Benchmark for epsilon-TaN (P-62m)

Cohesive energy
- calculated, r2SCAN: 7.73 eV/atom
- calculated, PBE: 7.87 eV/atom
- calculated, the RPA on formation and cohesion (on r²SCAN's orbitals): 7.67 eV/atom
- calculated, r²SCAN+rVV10: 8 eV/atom
- expt.: 7.8 eV per atom (hexagonal, atomization enthalpy at 298 K, thermochemical cycle)

Young's modulus
- calculated, PET-MAD-S 1.6 (machine-learned potential): 434.1 GPa
- calculated, LDA: 508.8 GPa
- calculated, PET-OMat-S (machine-learned potential): 450.6 GPa
- calculated, r²SCAN+rVV10: 505 GPa
- calculated, r2SCAN: 497 GPa
- calculated, PBE: 456 GPa
- calculated, PBEsol: 493 GPa
- expt.: 575.65 GPa (ε, 293 K)

Band gap
- calculated, LAK: 0.00 eV
- calculated, LDA (VWN): 0.00 eV
- calculated, SG4: 0.00 eV
- calculated, HSE06: 0.00 eV
- calculated, TM: 0.00 eV
- calculated, r²SCAN+D3(BJ)+SOC: 0.00 eV
- calculated, LDA: 0.00 eV
- calculated, r2SCAN: 0.00 eV
- calculated, PBE+SOC: 0.00 eV
- calculated, OFR2: 0.00 eV
- calculated, PBEsol: 0.00 eV
- calculated, HISS+SOC: 0.00 eV
- calculated, RPBE: 0.00 eV
- calculated, PBE: 0.00 eV
- expt.: 0 eV (ε, hexagonal, a metal, no gap)

Heat capacity at 300 K
- calculated, first-order quasi-harmonic phonons in HSE06 (with r²SCAN's k-mesh correction): 35.8 J/(K mol TaN)
- calculated, r2SCAN: 36.4 J/(K mol TaN)
- calculated, r²SCAN, quasi-harmonic to first order, at constant pressure, with the electrons' part, if any: 36.4 J/(K mol TaN)
- expt.: 41 J/(mol K) (heat capacity, ε, hexagonal)

Volume
- calculated, PET-OMAD-S (machine-learned potential): 11.25 Å³/atom
- calculated, PBE: 11.54 Å³/atom
- calculated, PBEsol: 11.24 Å³/atom
- calculated, LDA: 11 Å³/atom
- calculated, HISS+SOC: 11.14 Å³/atom
- calculated, r2SCAN: 11.36 Å³/atom
- calculated, PET-MAD-S 1.6 (machine-learned potential): 11.45 Å³/atom
- calculated, HSE06: 11.26 Å³/atom
- calculated, HISS: 11.15 Å³/atom
- calculated, vdW-DF-cx: 11.31 Å³/atom
- calculated, revTPSS: 11.32 Å³/atom
- calculated, r²SCAN+D3(BJ): 11.26 Å³/atom
- calculated, AM05: 11.18 Å³/atom
- calculated, MACE-MPA-0 (machine-learned potential): 11.16 Å³/atom
- expt.: 11.34 Å³/atom (diffraction)

Lattice constant a
- calculated, PBEsol: 5.183 Å
- calculated, PBE: 5.23 Å
- calculated, LDA: 5.148 Å
- calculated, r2SCAN: 5.21 Å
- expt.: 5.191 Å (ε, hexagonal)
- expt.: 5.196 Å (diffraction)